Simulation summary

CsRbOsO4 (I-4) by r²SCAN+rVV10 → volume per atom 25.9 Å3/atom
CaPb4S5 (I4/m) by hybrid DFT (HSE06) → volume per atom 26.0 Å3/atom
PbNa₆I₈ (Fm3̄m) by r²SCAN+rVV10 → volume per atom 34.9 Å3/atom
Al₄Ag₂PtIr (P4mm), +3% uniaxial strain along [100] by DFT (PBEsol) → volume per atom 15.0 Å3/atom
C₂₆H₂₂N₄O₂ (P1̄) by r²SCAN+rVV10 → volume per atom 9.2 Å3/atom
Ag₂CoFe (P4mm) by DFT (r2SCAN) → volume per atom 14.4 Å3/atom
Ga₂Au₂Ag₅ (C2/m) by DFT (r2SCAN) → volume per atom 17.8 Å3/atom
CsHg2Np3Cl12 (C2/m) by r²SCAN+U → volume per atom 34.4 Å3/atom
AgY2Sc (P4/mmm) by PET-MAD-S 1.6 (machine-learned potential) → volume per atom 26.6 Å3/atom
CaTiVP₃O₁₂ (Cc) by r²SCAN+U → volume per atom 12.8 Å3/atom
NbRbSe₃ (Cmc2₁) by r²SCAN+rVV10 → volume per atom 28.3 Å3/atom
MgTe (magnesium telluride) (R3m), +0.5% biaxial strain in the (0001) plane by mBEEF → volume per atom 34.0 Å3/atom; vs experiment: unstrained MgTe (P63mc): volume = 32.42 Å³/atom (diffraction)
ulexite (NaCaB₅O₆(OH)₆·5H₂O) by B3LYP → volume per atom 8.8 Å3/atom; vs experiment: volume = 8.61 Å³/atom (diffraction)
MgSeO₄ (magnesium selenate) (I4̄), -1.5% biaxial strain in the (001) plane by DFT (r2SCAN) → volume per atom 18.3 Å3/atom
CrP₃O₉ (chromium(III) metaphosphate) (C2/c) by r²SCAN+U → volume per atom 12.3 Å3/atom; vs experiment: CrP3O9 (Cc): volume = 11.93 Å³/atom (diffraction)
MgCdZn2S4 (I-42m) by CAM-B3LYP → volume per atom 22.0 Å3/atom